1. SrPd2AsP (No. 107): r²SCAN electric field gradient V_zz at Sr -0.93 ×10²¹ V/m², asymmetry parameter η of the Sr EFG tensor 0.00, absolute value of eQV_zz/h at the strontium nucleus 6.88 MHz, highest zero-field quadrupole resonance frequency of the Sr nuclei 1.15 MHz, electric field gradient V_zz at As 15.1 ×10²¹ V/m², asymmetry parameter η of the As EFG tensor 0.00
2. RbAg2AsS4 (No. 23): r2SCAN+rVV10 shifted to the HSE06 gap calculated onset–gap separation (E_onset − E_gap) 1.02 eV, absorption threshold for vertical transitions at α = 10 μm⁻¹ 3.07 eV, direct absorption coefficient at 589 nm 0.095 per μm, η_max of an ideal 0.5 μm thick solar cell (direct transitions only) 7.7 %
3. RhGe (No. 62): revPBE+D3 enthalpy of formation -0.62 eV per atom; vs lab value: formation enthalpy -113.8 kJ/mol, or -0.5897 eV/atom (direct synthesis calorimetry)
4. CaFe2O4-type BaGd2O4, V(Ba)×, in the barium-rich limit: r²SCAN defect formation energy 7.69 eV
5. Cs2MgSnTe4 (No. 121): strained cells' levels (r2SCAN, without spin-orbit coupling) deformation potential E_def of the valence band 1.0 eV
6. ordered MgSe0.5S0.5 (No. 115), absolute temperature 300 K: r²SCAN ω at 50% κ_ph accumulation (100 nm grains) 79 1/cm, ω at 90% κ_ph accumulation (100 nm grains) 160 1/cm
7. Ga2SiSe (No. 122), V(Se): r2SCAN with HSE06 band edges (remark: further charges may be stable) ZPL position for electron capture by a center of charge +2 1.11 eV, relaxation energy E_rel (electron capture, initial charge +2) 0.21 eV, mean phonon energy E_ph for capture of an electron by the +2 charge state 13 meV, Huang–Rhys factor (lower bound) for electron capture in the +2 charge state 16.2, classical nonradiative multiphonon (NMP) barrier for electron capture in charge state +2 0.96 eV, emission peak energy for radiative electron capture in charge state +2 0.90 eV
8. K2Cu2GeBr6 (No. 12): r2SCAN+SOC bandgap (r2SCAN, SOC included) 1.59 eV
9. pyrargyrite Ag3SbS3: HSE06+SOC Seebeck coefficient S (undoped, DOS scattering, 900 K) 547 uV/K
10. NiSi(001)/Y2MoO6(110): r2SCAN+rVV10 shortest interatomic distance across the interface 1.64 angstrom, interface dipole Δ -1.08 eV
11. As2Te3(001) on Sr2GeSe4(010): r2SCAN+rVV10 with HSE06 band edges VBM of As2Te3 relative to Sr2GeSe4 0.993 eV, CBM of As2Te3 relative to Sr2GeSe4 -0.975 eV
12. BeCdSi2As4 (No. 82), (100) surface, terminated by 2 As over BeCdSi2, from the bulk band edges: r²SCAN CBM depth below vacuum 3.73 eV
13. a-GeO (atomic ratio Ge:O = 33.3:66.7), W(Ge), site-to-site average: HSE (remark: this method missed its lab check; a learned potential made the glass; often inside a band) +1 → 0 charge transition level above the valence band top, atoms fixed in the relaxed structure of charge state +1 5.30 eV
14. AlIn2Se2S2 (No. 12): DFT-LDA (remark: doubtful: it includes the strain energy of another functional's geometry) enthalpy of formation -0.65 eV per atom
15. tapiolite-(Mn) (MnTa2O6): HSE06, on the structure from r2SCAN+U, of the electrons alone, at long wavelengths refr. index 2.193, linear birefringence 0.043; vs lab value: MnTa2O6 (manganotantalite, Pbcn): size of the birefringence 0.15 (single crystal, at 589 nm)
16. TiMn5Rh6 (No. 65): r²SCAN Ti 3d PDOS at E_F (states/eV/Ti atom) 0.22, Mn 3d PDOS at E_F (states/eV/Mn atom) 0.41, Rh 4d PDOS at E_F (states/eV/Rh atom) 0.52
17. SrYAgS3 (No. 12): HSE06+SOC intrinsic conductivity normalised by the scattering time τ along the axis of highest σ at 900 K 0.00014 ×10¹⁸ per Ω m s, undoped electrical conductivity normalised by relaxation time τ (second principal axis, 900 K) 9.8e-05 ×10¹⁸ per Ω m s, σ/τ (no doping, third principal direction, T = 900 K) 2.1e-05 ×10¹⁸ per Ω m s
18. ZrTe2 (No. 166), (0001) plane strained biaxially by -0.5%: r2SCAN+D3(BJ) N(E) within ~0.2 eV of E_F 0.226 states/eV per atom, mean magnitude of the group velocity on the Fermi surface 4.486 10⁵ m/s, strain energy 0.510 meV atom⁻¹, average in-plane stress (σ_xx + σ_yy)/2 (tensile > 0) -0.424 GPa
19. K3CaF6 (No. 14): r²SCAN 3p-projected electron count per K site in the occupied bands 6.0, centre of gravity of the occupied K 3p states with respect to the Fermi energy -9.43 eV, 2p-projected electron count per F site in the occupied bands 5.7, centre of gravity of the occupied F 2p states with respect to the Fermi energy -0.89 eV
20. LiAl3Sb2Te2 (P-4m2), temperature: 300: r2SCAN+rVV10 lattice thermal conductivity along the c axis at 300 K (BTE, r2SCAN) 5.65 W/m-K
21. CuAuAs2Te2 (No. 9), temperature: 300: Boltzmann equation in r2SCAN+rVV10 lattice thermal conductivity (κ_xx + κ_yy + κ_zz)/3 at 300 K (r2SCAN, BTE) 1.91 W/m-K, worst-direction phonon thermal conductivity k_ph at 300 K (Boltzmann transport, r2SCAN) 1.08 W/m-K, max-to-min anisotropy ratio of the phonon thermal conductivity at 300 K from r²SCAN BTE calculations 2.36, average relative linewidth ⟨Γ/ω⟩ at 300 K from the r2SCAN phonon Boltzmann equation 1.79 %, off-diagonal share of the lattice thermal conductivity at 300 K from r2SCAN Boltzmann transport 4.11 %
22. YFe2Al (No. 51): r²SCAN absorptive part of the interband relative permittivity at 3 eV 14, absorptive part of the interband relative permittivity at 5 eV 6.1
23. Sc3TiPd12 (No. 164): GGA-PBEsol (remark: without LO-TO splitting) highest-frequency Γ mode without LO–TO splitting 233 1/cm
24. 1T-HfSe2, +3% [1-100]/[0001] shear strain: rVV10 lowest optical phonon frequency at Γ (imaginary shown as negative) 81.89 1/cm
25. C2H7N4O5PZn (No. 14): r2SCAN+rVV10 elastic constant C11 51.2 GPa, elastic constant C12 32.3 GPa, elastic constant C13 27.6 GPa, elastic constant C22 71.3 GPa, elastic constant C23 28.2 GPa, elastic constant C33 59.2 GPa
26. BaCa2MgSi2O8 (No. 147), absolute temperature 300 K: r²SCAN third-order force as a percentage of the second-order force for classical thermal displacements 14, 100 × τ_4ph⁻¹/τ_total⁻¹ for heat-carrying modes 13, coherence contribution to lattice thermal conductivity in percent 13
27. CaxSr1−xV4O9 (x = 0.375) (No. 85), chemically disordered alloy: HSE calculated energy band gap 3.99 eV
28. NaSr2CmTi4O12 (No. 111): r²SCAN total magnetization 7 μB per formula unit, magnetization 0.35 T
29. Be4Te3O (No. 215): GFN1-xTB (tight binding) lowest optical phonon frequency at Γ (imaginary shown as negative) 108.5 1/cm
30. La2SnP (Cmcm): r2SCAN+rVV10 absorptive part of the interband relative permittivity at 0.5 eV 16, absorptive part of the interband relative permittivity at 0.75 eV 14, absorptive part of the interband relative permittivity at 1 eV 14, absorptive part of the interband relative permittivity at 1.25 eV 14, absorptive part of the interband relative permittivity at 1.5 eV 9.0, absorptive part of the interband relative permittivity at 2 eV 10
31. ordered Mg0.125Hg0.125Zn0.75S0.5Se0.5 (No. 42): DFT-LDA (remark: doubtful: it includes the strain energy of another functional's geometry) ΔE_mix vs. Pmm2 HgZn3S2Se2 and Pmm2 MgZn3S2Se2 -0.866 meV atom⁻¹
32. Cu2MgSnS4 (No. 121): HSE calculated energy band gap 1.48 eV; vs lab value: band gap 1.6 eV